Calculated properties

Calculations on AgCd2(PO4)2 [P-1] with HSE yield a calculated electronic band gap of 2.19 eV.

Calculations on C2N2Se3 [Pnma] with HSE06+D3(BJ) yield a calculated electronic band gap of 2.93 eV.

With HISS, we obtain for InGaSbP [P4/nmm] a calculated electronic band gap of 0.00 eV.

Calculations on the (100) surface of InAl2P2Sb [I-4m2] (8.2 Å film) with HSE yield a calculated electronic band gap of 1.43 eV.

With r²SCAN, we obtain for VRh3Zn2 [Cmmm] a calculated electronic band gap of 0.00 eV.

Calculations on KTl2SbCl6 [R3] with HSE yield a calculated electronic band gap of 3.91 eV.

Calculations on CsSc(SeO3)2 [Pnma] with B3LYP (remark: it relaxed far from the starting structure) yield a calculated electronic band gap of 6.16 eV. Experimentally, it has an optical gap of 5.2 eV (298 K, UV-vis diffuse reflectance).

With HSE, we obtain for Cs2CrH5 [P4/mmm] a calculated electronic band gap of 3.55 eV.

With HSE, we obtain for Na2LiZnBr5 [Cmc21] a calculated electronic band gap of 4.58 eV.

With HSE, we obtain for ordered Ba0.5Sr0.5S [R3m] a calculated electronic band gap of 3.32 eV.

With DD-r²SCANH with spin-orbit coupling, we obtain for Mg2Cd3TeS4 [I-4m2] a calculated electronic band gap of 2.29 eV.

With r²SCAN, we obtain for Y6ZnSi2S14 [P3] a calculated electronic band gap of 2.51 eV.

Calculations on BaLa2Ir [R-3m] with AM05 yield a calculated electronic band gap of 0.00 eV.

With evGW@r²SCAN, we obtain for K2Sn2TeSe5 [P1] a calculated electronic band gap of 2.66 eV.

Calculations on NiBr2 [Pa-3] with HSE (remark: not the ground state; doubtful) yield a calculated electronic band gap of 0.00 eV. In experiments on NiBr2 (phase not stated), the band gap is 3.5 eV (charge-transfer gap).

With r²SCAN, we obtain for EuMgAg5 [I-4m2] a calculated electronic band gap of 0.00 eV.

Calculations on Ca2Al3 [Fdd2] with r²SCAN yield a calculated electronic band gap of 0.00 eV.

With HSE, we obtain for CsK2CoO2 [I4/mmm] a calculated electronic band gap of 2.66 eV.

Calculations on AlSi2Te6 [C2/c] with HSE yield a calculated electronic band gap of 0.00 eV.

With HSE, we obtain for Hf4ZrSTe9 [Cm] a calculated electronic band gap of 0.00 eV.

With mTASK, we obtain for Br2ICl [C2/m] a calculated electronic band gap of 1.82 eV.

With HSE, we obtain for Zn7Al [Fm-3m] a calculated electronic band gap of 0.00 eV.

Calculations on BeZn3TeS3 [R3m] with evGW0@r²SCAN yield a calculated electronic band gap of 2.83 eV.

With r²SCAN, we obtain for Cd3Hg2SeTe4 [R3m] ((10-10) in-plane biaxial strain of -1.6%) a calculated electronic band gap of 0.21 eV.

With HSE, we obtain for Cs3AuSi4 [Pmmn] a calculated electronic band gap of 1.29 eV.

With r²SCAN0, we obtain for GaAlAs2 [P3m1] (+0.5% biaxial strain in the (0001) plane) a calculated electronic band gap of 2.40 eV.

With HSE, we obtain for a randomly substituted solid solution of Y1.8Sc0.2Si2O7 [C2/m] a calculated electronic band gap of 6.61 eV.

Calculations on CS14 [R-3m] ((0001) in-plane biaxial strain of -1.5%) with M06-2X yield a calculated electronic band gap of 5.99 eV.

Calculations on (NH4)2V(NH3)Cl5 [Pnma] with HSE yield a calculated electronic band gap of 2.99 eV.

Calculations on NiCl2·4H2O [P21/c] with HSE yield a calculated electronic band gap of 5.59 eV.

Calculations on Hf2AlSiGe [Imm2] with optPBE-vdW yield a calculated electronic band gap of 0.00 eV.

With HISS, we obtain for Zr2InN [P63/mmc] (+1.6% biaxial strain in the (0001) plane, other dimensions held) a calculated electronic band gap of 0.00 eV.